Computed values

Calculations on α-BeSO4 with DFT-PBEsol yield an entropy at 298.15 K of 79.68 J/(mol K). As measured, it has a standard entropy of 77.99 J/(mol K) (alpha).
With DFT-PBEsol, we obtain for ordered Sr0.5Ca0.5Pd2P2 (Cmmm, #65) a mean linear thermal expansion coefficient at 300 K of 14.65 10⁻⁶/K, a mean Grüneisen parameter at 300 K of 2.307, a heat capacity at constant pressure at 300 K of 120.60 J/(mol K) and an entropy at 298.15 K of 166.65 J/(mol K).
With DFT-PBEsol, we obtain for B1 PbS (at 3 GPa) a mean linear thermal expansion coefficient at 300 K of 12.96 10⁻⁶/K, a mean Grüneisen parameter at 300 K of 1.750, a heat capacity at constant pressure at 300 K of 48.98 J/(mol K) and an entropy at 298.15 K of 84.24 J/(mol K). In experiments on PbS (Fm-3m) at ambient pressure, the Grüneisen parameter is 1.94 (298 K, from measured expansion, compressibility, heat capacity) and the heat capacity is 49 J/(mol K) (298 K). In experiments on PbS (cubic, Fm-3m) at ambient pressure, the standard entropy is 91.3 J/(mol K) (298 K). In experiments on PbS (galena, Fm-3m) at ambient pressure, the linear thermal expansion coefficient is 19 10⁻⁶/K (300 K).
Calculations on SrScO(BO3) (Pnma, #62) with r²SCAN, harmonic, at constant volume yield a harmonic heat capacity at 298 K by r2SCAN of 121.8 J/(mol K).
With DFT-PBEsol, we obtain for rock-salt TaC (Fm-3m) a mean linear thermal expansion coefficient at 300 K of 5.145 10⁻⁶/K, a mean Grüneisen parameter at 300 K of 1.916, a heat capacity at constant pressure at 300 K of 37.16 J/(mol K) and an entropy at 298.15 K of 40.54 J/(mol K). In experiments on it, the linear thermal expansion coefficient is 6.04 10⁻⁶/K (B1), the heat capacity is 8.76 cal/(mol K) (298.15 K, low-temperature calorimetry) and the standard entropy is 10.1 cal/(mol K) (S(298.15 K) - S(0 K)).
Calculations on ScH2(BH4) (Pban, #50) with r²SCAN+rVV10, harmonic yield a ratio of the lowest phonon gap's upper edge to its lower (1 if there is no gap) by r2SCAN of 1.34, a zero-point energy by r2SCAN of 191.0 meV per atom, a vibrational entropy at 298 K by r2SCAN of 62.4 J/(mol K) and a harmonic heat capacity at 298 K by r2SCAN of 75.2 J/(mol K).
With PET-OMAD, quasi-harmonic to first order, at constant pressure, on a structure that the potential relaxed and DFT didn't, we obtain for CaZn (Pm-3m, #221) a heat capacity at constant pressure at 300 K by a learned potential of 49.4 J/(mol K).
Calculations on Sc2MoC2N (P63/mmc, #194) (at: M) with PBEsol, harmonic, at constant volume yield a harmonic heat capacity at 298 K by PBEsol of 109.8 J/(mol K).
Calculations on face-centered cubic Li with PET-OMAD-S (machine-learned potential) yield a mean linear thermal expansion coefficient at 300 K of 39.45 10⁻⁶/K, a mean Grüneisen parameter at 300 K of 0.856, a heat capacity at constant pressure at 300 K of 23.29 J/(mol K) and an entropy at 298.15 K of 26.66 J/(mol K). In experiments on Li (Im-3m), the Grüneisen parameter is 0.93 (thermal expansion). In experiments on Li (Na type (bcc), Im-3m), the standard entropy is 29.1 J/(mol K) (298 K). In experiments on Li (bcc, Im-3m), the linear thermal expansion coefficient is 46.6 10⁻⁶/K and the heat capacity is 23.6 J/(mol K).
With DFT-PBEsol, we obtain for 4H-ZnS (started as P63mc) a lowest optical phonon at the zone centre (negative if imaginary) of 56.82 cm⁻¹, a mean linear thermal expansion coefficient at 300 K of 6.468 10⁻⁶/K, a thermal expansion coefficient across the c axis at 300 K of 6.649 10⁻⁶/K, a thermal expansion coefficient along the c axis at 300 K of 6.106 10⁻⁶/K, a mean Grüneisen parameter at 300 K of 0.788 and a heat capacity at constant pressure at 300 K of 45.18 J/(mol K). In experiments on ZnS (hexagonal, P63mc), the linear thermal expansion coefficient is 6.5 10⁻⁶/K (in the basal plane) and the linear thermal expansion coefficient is 4.6 10⁻⁶/K (along c). In experiments on ZnS (phase not stated), the Grüneisen parameter is 0.76 (298 K) and the heat capacity is 45.19 J/(mol K) (298 K). In experiments on ZnS (zinc blende, F-43m), the linear thermal expansion coefficient is 6.6 10⁻⁶/K (298 K).
Calculations on HgSc2S4 (Fd-3m, #227) (temperature: 300) with PET-OMAD, anharmonic (SCPH), at 300 K, on a structure that the potential relaxed and DFT didn't yield a volume at 300 K by SCPH in a learned potential of 21.95 Å³ per atom and a vibrational entropy at 300 K by SCPH in a learned potential of 214.9 J/(mol K).
With r²SCAN+rVV10, harmonic, we obtain for K2AgBi (Cmcm) (element: Ag) a ratio of the lowest phonon gap's upper edge to its lower (1 if there is no gap) by r2SCAN of 1, a zero-point energy by r2SCAN of 15.9 meV per atom, a vibrational entropy at 298 K by r2SCAN of 201.2 J/(mol K), a mean frequency of Ag's vibrations by r2SCAN of 77 cm⁻¹, a mean force constant of Ag by r2SCAN of 53 N/m and a root-mean-square displacement of Ag along one axis at 0 K by r2SCAN of 0.0534 Å.
Calculations on EuTe2 (P4/nmm, #129) with r²SCAN+rVV10, quasi-harmonic to first order, at constant pressure, with the electrons' part, if any yield a heat capacity at constant pressure at 300 K by r2SCAN of 78.9 J/(mol K).
Calculations on NiV2Se4 (C2/m, #12) (double counting: fixed, kelvin: 600) with PBEsol+DMFT at 600 K with a fixed double counting yield a magnetic ions' share of the states at the poorer edge of the gap by DMFT, taken as 0 if there is no gap or a wide band sets it of 0.0 % and an electronic heat capacity coefficient by DMFT of 53.9 mJ/(mol K²).
Calculations on hexagonal LiZnSb (element: Sb) with PBEsol, harmonic yield a ratio of the lowest phonon gap's upper edge to its lower (1 if there is no gap) by PBEsol of 1, a zero-point energy by PBEsol of 28.5 meV per atom, a vibrational entropy at 298 K by PBEsol of 108.6 J/(mol K), a mean frequency of Sb's vibrations by PBEsol of 113 cm⁻¹, a mean force constant of Sb by PBEsol of 111 N/m and a root-mean-square displacement of Sb along one axis at 0 K by PBEsol of 0.0396 Å.
Calculations on ordered Cd0.5Zn0.5Se (P3m1, #156) with PET-OMAD-S (machine-learned potential) yield a lowest optical phonon at the zone centre (negative if imaginary) of 41.24 cm⁻¹, a mean linear thermal expansion coefficient at 300 K of 6.847 10⁻⁶/K, a thermal expansion coefficient across the c axis at 300 K of 11.13 10⁻⁶/K, a thermal expansion coefficient along the c axis at 300 K of -1.715 10⁻⁶/K, a mean Grüneisen parameter at 300 K of 0.715 and a heat capacity at constant pressure at 300 K of 48.02 J/(mol K).
With PBEsol, harmonic, we obtain for Pd5AlP (P4/mmm, #123) a ratio of the lowest phonon gap's upper edge to its lower (1 if there is no gap) by PBEsol of 1.16, a zero-point energy by PBEsol of 34.1 meV per atom, a vibrational entropy at 298 K by PBEsol of 220.5 J/(mol K) and a harmonic heat capacity at 298 K by PBEsol of 161.7 J/(mol K).
Calculations on ReOCl3 (C2/m, #12) with a learned potential, harmonic, on a structure that the potential relaxed and DFT didn't yield a ratio of the lowest phonon gap's upper edge to its lower (1 if there is no gap) by a learned potential of 1.14, a zero-point energy by a learned potential of 45.6 meV per atom and a vibrational entropy at 298 K by a learned potential of 144.0 J/(mol K).
With PET-OMAD-S (machine-learned potential), we obtain for Ga2AlAs3 (P3m1, #156) an entropy at 298.15 K of 192.36 J/(mol K).
With DFT-PBEsol, we obtain for PdIn (Pm-3m) a mean linear thermal expansion coefficient at 300 K of 17.02 10⁻⁶/K, a mean Grüneisen parameter at 300 K of 2.955, a heat capacity at constant pressure at 300 K of 51.36 J/(mol K) and an entropy at 298.15 K of 88.76 J/(mol K).
With PBEsol, harmonic, at constant volume, we obtain for B2SO6 (Ibam, #72) a harmonic heat capacity at 298 K by PBEsol of 122.4 J/(mol K).
Calculations on CsLi2Cl3 (Imm2) (element: Cs) with a learned potential, harmonic, at constant volume, on a structure that the potential relaxed and DFT didn't yield a harmonic heat capacity at 298 K by a learned potential of 136.8 J/(mol K).
Calculations on TiAlSi (Cmcm, #63) with PBEsol, quasi-harmonic to first order, at constant pressure, with the electrons' part, if any yield a heat capacity at constant pressure at 300 K by PBEsol of 67.2 J/(mol K).
Calculations on double perovskite Cs2NaInF6 with PET-OMAD-S (machine-learned potential) yield a lowest optical phonon at the zone centre (negative if imaginary) of 68.82 cm⁻¹, a mean linear thermal expansion coefficient at 300 K of 31.05 10⁻⁶/K, a mean Grüneisen parameter at 300 K of 1.598, a heat capacity at constant pressure at 300 K of 238.4 J/(mol K) and an entropy at 298.15 K of 342.6 J/(mol K).
With PET-OMAD, anharmonic (SCPH), at 300 K (on a structure that the potential relaxed and DFT didn't), we obtain for Na3As (Fm-3m, #225) (temperature: 300) a volume at 300 K by SCPH in a learned potential of 23.32 Å³ per atom and a vibrational entropy at 300 K by SCPH in a learned potential of 160.4 J/(mol K). Experimentally, Na3As (P63/mmc) has a volume of 25.17 Å³/atom (diffraction) and a standard entropy of 130 J/(mol K) (single crystal, 298.15 K).
With PBEsol, quasi-harmonic to first order, at constant pressure, with the electrons' part, if any, we obtain for La7Ge2As5 (Cmmm) a heat capacity at constant pressure at 300 K by PBEsol of 346 J/(mol K).
With r²SCAN, harmonic, at constant volume, we obtain for half-Heusler LiCdP a harmonic heat capacity at 298 K by r2SCAN of 67.8 J/(mol K).
With harmonic phonons (r²SCAN+U, with PBEsol+U's Born charges), we obtain for Li3VF6 (Pna21) a ratio of the lowest phonon gap's upper edge to its lower (1 if there is no gap) by r2SCAN+U of 1, a zero-point energy by r2SCAN+U of 58.0 meV per atom, a vibrational entropy at 298 K by r2SCAN+U of 205 J/(mol K) and a harmonic heat capacity at 298 K by r2SCAN+U of 203 J/(mol K).
Calculations on LuTiN2 (P4/mmm, #123) with DFT-PBEsol yield a mean linear thermal expansion coefficient at 300 K of 10.33 10⁻⁶/K, a mean Grüneisen parameter at 300 K of 2.371, a heat capacity at constant pressure at 300 K of 82.12 J/(mol K) and an entropy at 298.15 K of 82.20 J/(mol K).
With a learned potential, quasi-harmonic to first order, at constant pressure, on a structure that the potential relaxed and DFT didn't, we obtain for TmNiPdSn (F-43m) a heat capacity at constant pressure at 300 K by a learned potential of 102.8 J/(mol K).
Calculations on Rb2Ag2ZrS4 (C222, #21) (element: Rb) with a learned potential, harmonic, on a structure that the potential relaxed and DFT didn't yield a ratio of the lowest phonon gap's upper edge to its lower (1 if there is no gap) by a learned potential of 1.07, a zero-point energy by a learned potential of 29.1 meV per atom, a vibrational entropy at 298 K by a learned potential of 358.2 J/(mol K), a mean frequency of Rb's vibrations by a learned potential of 64 cm⁻¹ and a root-mean-square displacement of Rb along one axis at 298 K by a learned potential of 0.175 Å.
Calculations on Pb2Si (Fm-3m) with DFT-PBEsol yield a lowest optical phonon at the zone centre (negative if imaginary) of 76.11 cm⁻¹, a mean linear thermal expansion coefficient at 300 K of 13.86 10⁻⁶/K, a mean Grüneisen parameter at 300 K of 1.358, a heat capacity at constant pressure at 300 K of 75.42 J/(mol K) and an entropy at 298.15 K of 156.18 J/(mol K).